Calculated properties

| compound | space group | case | functional | average volume per atom [Å³ per atom] | expt. |
|---|---|---|---|---|---|
| samarium bismuth oxide Sm$_2$Bi$_4$O$_9$ | P2 | - | HSE06 | 17.5 | - |
| lead lutetium copper sulfide PbLuCuS$_3$ | P2$_1$/m | - | r²SCAN+rVV10 | 21.5 | - |
| Al$_2$GaNP$_2$ | I$\bar{4}$m2 | - | PBEsol | 16.3 | - |
| NaCl-type CHf | - | +1% biaxial strain in the (001) plane | PET-OMAD-S (machine-learned potential) | 12.5 | - |
| intermetallic Sc$_2$NiPd | Fm$\bar{3}$m | - | r²SCAN | 16.8 | - |
| titanium aluminum boride Ti$_2$AlB | P6$_3$/mmc | - | MACE-MPA-0 (machine-learned potential) | 14.6 | - |
| aluminum actinium telluride AlAc$_4$Te$_3$ | Pm$\bar{3}$m | - | r²SCAN+rVV10 | 37.3 | - |
| CdClIrTe$_2$ | Pca2$_1$ | - | r²SCAN+rVV10 | 23.8 | - |
| beryllium fluoride BeF$_2$ | Fm$\bar{3}$m | - | SevenNet-0 (machine-learned potential) | 8.0 | BeF2 (P6222): volume 12.43 Å³/atom (diffraction) |
| O$_6$PoTe$_2$ | P2$_1$/c | - | r²SCAN+D4 | 13.8 | - |
| yttrium gold sulfide YAuS$_2$ | P$\bar{4}$2$_1$m | - | r²SCAN | 21.6 | - |
| marcasite-type FeSe$_2$ | - | - | WC | 16.0 | volume 16.58 Å³/atom (diffraction) |